First-principles data

We ran SevenNet-l3i5 (machine-learned potential) on IrRhCoCu in P3m1, trigonal and found that its volume per atom is 13.1 Å3/atom.
When PbHfV₂O₈ in I-4, tetragonal is calculated with r2SCAN+U, the volume per atom is 11.9 Å3/atom.
We ran r2SCAN+U on Cr₃Ta₈O₂₄ in Pmm2, orthorhombic and found that its volume per atom is 11.6 Å3/atom.
We ran r²SCAN on Y₃Ni₂Rh₂Si₄ in Immm, orthorhombic and found that its volume per atom is 17.2 Å3/atom.
We ran r²SCAN on 2H-LiNbSe₂ and found that its volume per atom is 18.2 Å3/atom.
When MgMn2P2 in P-3m1 is calculated with GGA-PBEsol, the volume per atom is 14.4 Å3/atom.
When CuSn₄ in Ccce, orthorhombic is calculated with SOGGA, the volume per atom is 22.9 Å3/atom.
We ran HSE on Fe₃Pt₈ in C2/m, monoclinic and found that its volume per atom is 14.7 Å3/atom.
We ran r2SCAN+rVV10 on HfIn in P4/mmm, tetragonal and found that its volume per atom is 21.1 Å3/atom.
We ran r²SCAN on BeAu₂GeSe₄ in I-4, tetragonal and found that its volume per atom is 22.7 Å3/atom.
When Sr₄Zn₃Al in Pmm2, orthorhombic is calculated with r²SCAN, the volume per atom is 31.9 Å3/atom.
We ran MACE-MPA-0 (machine-learned potential) on Sr₂Sn₃O₈ in C2/m, monoclinic and found that its volume per atom is 15.4 Å3/atom.
When Sc₂Pd₃Ag₃ in P6₃/mmc, hexagonal is calculated with r²SCAN, the volume per atom is 16.7 Å3/atom.
When Ca₂MgRh₄As₃ in P-4m2, tetragonal is calculated with r²SCAN, the volume per atom is 17.8 Å3/atom.
We ran rMS-RPBEl on barium acetylide (BaC₂) in C2/m, monoclinic and found that its volume per atom is 24.2 Å3/atom.
When Bi3AsTe6 in R3m is calculated with r2SCAN+D4, the volume per atom is 33.5 Å3/atom.
When SrPbZn₂O₂S₂ in P3m1, trigonal (uniaxial [11-20] strain of +1.2%) is calculated with r2SCAN+rVV10, the volume per atom is 19.2 Å3/atom.
We ran r²SCAN on BaMg₄Si₃ in P4/mmm, tetragonal and found that its volume per atom is 22.8 Å3/atom. When it is measured, the volume is 22.90 Å³/atom (293 K, diffraction).
We ran revPBE on alpha-manganese molybdate and found that its volume per atom is 15.1 Å3/atom. Experiment gives it a volume of 14.23 Å³/atom (diffraction).
We ran DFT-LDA on Fe₂CoPdNi₄ in P4/mmm, tetragonal and found that its volume per atom is 10.8 Å3/atom.
When C₂₄H₃₈Cu₄I₆N₄O₄ in P-1, triclinic is calculated with r2SCAN+rVV10, the volume per atom is 11.2 Å3/atom.
We ran r²SCAN on ZnS in P42/mnm and found that its volume per atom is 20.6 Å3/atom. Experimentally, ZnS (8-layer polytype, P63mc) has a volume of 19.71 Å³/atom (diffraction).
When ordered LaPd₂Sn₀.₅Ge₁.₅ in P-4m2, tetragonal is calculated with r²SCAN, the volume per atom is 20.3 Å3/atom.
We ran r²SCAN on Zr₃MnPd₁₂ in P4/mmm, tetragonal and found that its volume per atom is 15.7 Å3/atom.